When AuZrSc2N [P4/mmm] is calculated with DFT (r2SCAN), the bulk modulus is 146 GPa.

When the neutral Na vacancy in BiLi2NaBr6 [R3] (40-atom cell, chemical potentials of the pure elements) is calculated with DFT (PBEsol), the formation energy is 3.99 eV.

When BaSO3 [Pm] is calculated with DFT (r2SCAN) (remark: signs depend on the cell's orientation), the electrons' part of the Pockels coefficient (r11) is 0.64 pm/V, the electrons' part of the Pockels coefficient (r62) is -0.45 pm/V, the electrons' part of the Pockels coefficient (r31) is 0.28 pm/V, the electrons' part of the Pockels coefficient (r53) is 0.28 pm/V, the electrons' part of the Pockels coefficient (r21) is -0.43 pm/V and the electrons' part of the Pockels coefficient (r13) is -0.10 pm/V.

We ran r2SCAN shifted to the HSE06 gap on HfLa2CaO6 [P21/c] and found that its refractive index at long wavelengths is 1.97, its electronic permittivity is 3.89, its refractive index at 589 nm is 2.00, its birefringence at long wavelengths is 0.044, its birefringence at 589 nm is 0.047 and its Abbe number is 46.

We ran r2SCAN+rVV10 on K3CeNp2S6 [C2/m] and found that its site moments (Ce) is 1.04 μB and its site moments (Np) is 3.63 μB.

When neutral Li on the Na site in LiNaK2Te2 [P-4m2] (48-atom host supercell) is calculated with r2SCAN+D3(BJ)-ATM, the calculated widest gap near the Fermi level is 2.914 eV and the calculated gap between filled and empty levels is 2.914 eV.

We ran DFT (PBEsol) on Ti4In2CO [P-3m1] and found that its formation energy is -1.10 eV/atom.

When KInAs [C2/m] is calculated with SevenNet-0 (machine-learned potential), the formation energy is -0.47 eV/atom.

We ran DFT (r2SCAN) on C16H18N2O3 [P21] and found that its r2SCAN gap without the coupling is 3.47 eV.

We ran r2SCAN+U on MnPO4 [C2/c] and found that its largest spin moment within a sphere is 3.24 μB and its best other order less best altermagnet is -0.8 meV per magnetic atom.

We ran DFT (PBEsol) on Mn2CoFe3 [C2/m] (under biaxial strain of +0.8% in the (001) plane) (remark: doubtful) and found that its net magnetic moment is 0.17 μB/atom.

When SrCo2Fe(PO4)3 [Imma] is calculated with r2SCAN+U, the isochoric specific heat at 298 K is 0.584 J/(g K).

When rock-salt CrN [Fm-3m] is calculated with optB86b-vdW (remark: in the listed cell's axes, as a mean over any domains of the calculated Pmmn structure), the elastic constant C11 is 576 GPa, the elastic constant C12 is 108 GPa, the elastic constant C13 is 108 GPa, the elastic constant C33 is 576 GPa, the elastic constant C44 is 120 GPa and the elastic constant C66 is 120 GPa. Experimentally, CrN (Fm-3m) has a C11 of 540 GPa (film, X-ray diffraction strain analysis of a polycrystalline coating).

When Th3Si2 [P4/mbm] is calculated with HSEsol, the net magnetic moment is 0.00 μB/atom.

We ran DFT (r2SCAN) on KB3H8 [P21/m] and found that its elastic constant (C44) is 6.0 GPa, its elastic constant (C55) is 8.5 GPa, its elastic constant (C66) is 6.3 GPa, its elastic constant (C15) is -1.7 GPa, its elastic constant (C25) is 0.1 GPa and its elastic constant (C35) is -6.8 GPa.

When Zr3CSbN [P-3m1] is calculated with DFT (r2SCAN), the elastic constant (C11) is 215 GPa, the elastic constant (C12) is 121 GPa, the elastic constant (C13) is 153 GPa, the elastic constant (C33) is 239 GPa, the elastic constant (C44) is 100 GPa and the elastic constant (C14) is 2.3 GPa.

We ran DFT (r2SCAN) on WTa11 [Cmmm] (under biaxial strain of +4.5% in the (001) plane) and found that its longest distance from W to its first shell of neighbours is 2.876 Å and its strain normal to the (001) plane is -5.582 %.

We ran r2SCAN with HSE06 band edges on the Ca self-interstitial in cubic antiperovskite Ca3GeO (at the chemical potential limit most favorable to the defect) (remark: further charges may be stable) and found that its formation energy with Fermi level in mid gap is 4.92 eV.

We ran DFT (r2SCAN) on ordered Mo0.75W0.25N [P-6m2] (uniaxial strain ∥ [11-20]: -1.6%) and found that its lowest optical phonon at the zone centre (negative if imaginary) is 112.0 cm⁻¹.

We ran r2SCAN+rVV10 with HSE06 band edges on the titanium(0001)/Sr-ended orthorhombic perovskite-type strontium hafnate (101) interface and found that its electron barrier is 1.27 eV.

We ran PET-OMAD-S (machine-learned potential) on 4H hexagonal Ag (under biaxial strain of +2% in the (0001) plane) and found that its volume is 17.0 Å³/atom. Measurements on unstrained Ag (P63/mmc) find a volume of 18.04 Å³/atom (diffraction).

When OsRb2Cl4F2 [I4/mmm] is calculated with r2SCAN+rVV10, the mean electron effective mass is 39.00 m_e.

We ran DFT (r2SCAN) on NaHCl2 [R-3m] and found that its energy above hull is 28 meV/atom, its cohesive energy is 2.82 eV/atom and its density is 1.73 g/cm³.

When MoVN2 [P-6m2] is calculated with DFT (r2SCAN), the shear modulus is 237 GPa and the Young's modulus is 584 GPa.

When PtLaSb [P63/mmc] is calculated with r2SCAN+rVV10, the electrons per atom (filled shells, Sb 5s) is 1.5, the band centre from the Fermi level (filled shells, Sb 5s) is -10.13 eV, the electrons per atom (filled shells, Sb 5p) is 3.6 and the band centre from the Fermi level (filled shells, Sb 5p) is -3.30 eV.

When Zr6Ge2B [P-62m] is calculated with DFT (r2SCAN), the shear modulus is 82.7 GPa, the Young's modulus is 205 GPa, the Poisson ratio is 0.24, the density is 6.80 g/cm³, the hydrostatic bulk modulus is 130 GPa and the universal anisotropy index is 0.05.

When AgSbTe2 [R-3m] is calculated with HSE06 + SOC, the undoped Seebeck coefficient (a, 300 K) is 31 μV/K, the undoped Seebeck coefficient (a, 600 K) is 37 μV/K, the undoped Seebeck coefficient (a, 900 K) is 29 μV/K, the undoped Seebeck coefficient (c, 300 K) is 13 μV/K, the undoped Seebeck coefficient (c, 600 K) is 9 μV/K and the undoped Seebeck coefficient (c, 900 K) is -2 μV/K.

We ran DFT (r2SCAN) on ZnAgCaGe2 [I-4m2] and found that its colour CIELAB (L*) is 72, its colour CIELAB (a*) is 1, its colour CIELAB (b*) is -6 and its colour CIELAB (C*) is 6.

We ran DFT (r2SCAN) on In3Pt4MgSr2 [P-4m2] and found that its permittivity at 633 nm (ε1) is -10 and its permittivity at 633 nm (ε2) is 12.

We ran DFT (r2SCAN) on Cu2Na4S3 [I41/a] and found that its nearest neighbours (Cu–S) is 2.13 Å and its nearest neighbours (Na–S) is 2.72 Å.

We ran r2SCAN and r2SCAN+rVV10 on Sr(OH)Cl·4H2O [P-1] and found that its electronic permittivity is 2.42, its ionic permittivity is 5.69, its refractive index is 1.56, its birefringence is 0.033, its reflectance below the gap is 0.047 and its electronic polarisability is 11.9 Å³ per formula unit.

We ran r2SCAN+rVV10 on AgHg2AlS4 [I-42m] and found that its density is 5.95 g/cm³, its energy above competing phases is 27 meV/atom and its cohesive energy is 3.12 eV/atom.